DFT results

r2SCAN+rVV10 predicts that pyrite-type MgTe2 (space group Pa-3) has a cell volume per atom of 29.1 Å3/atom. In experiments on MgTe2 (Pa-3), the volume is 28.89 Å³/atom (diffraction).